First-principles data

When TlCuZrF7 [Cmcm] is calculated with r2SCAN, the electron density of states mass is 29 m_e, the effective density of conduction states at 300 K is 3.9e+21 per cm³, the distance to the next conduction band of its spin is 0.01 eV, the hole density of states mass is 19 m_e, the effective density of valence states at 300 K is 2.1e+21 per cm³ and the distance to the next valence band of its spin is 0.00 eV. When La4AgIn [P21/m] is calculated with r2SCAN, the bulk modulus is 40 GPa. We ran r2SCAN+rVV10 on CaSb2 [P21/m] and found that its theoretical band gap with spin-orbit coupling is 0.00 eV. In experiments on it, the band gap is 0 eV (a metal, no gap). We ran r2SCAN with HSE06 band edges on an Y-on-Ba antisite defect in Ba2Y2O5 [C2/m] (remark: further charges may be stable) and found that its transition level above valence band (+1/0) is 4.32 eV and its transition level below conduction band (+1/0) is 0.03 eV. When LaNi2Sn2 [I4/mmm] is calculated with r2SCAN, the quadrupole coupling size (Ni) is 0.629 MHz, the highest NQR line (Ni) is 0.314 MHz, the field gradient Vzz (Sn) is 13.6 ×10²¹ V/m² and the field gradient's asymmetry (Sn) is 0.00. We ran r2SCAN+rVV10 on monoclinic Ti8Se3(001) grown on cubic SiGe(110) and found that its shortest distance across is 2.49 Å and its interface dipole is -1.19 eV. We ran r2SCAN+rVV10 on monoclinic VTe2 and found that its net moment is 0.50 μB per atom. We ran r2SCAN on LiNbO2 [R3m] and found that its hole Frohlich coupling is 0.855, its hole polaron binding is 53 meV, its hole polaron mass is 0.81 m_e and its mean longitudinal polar phonon is 59 meV.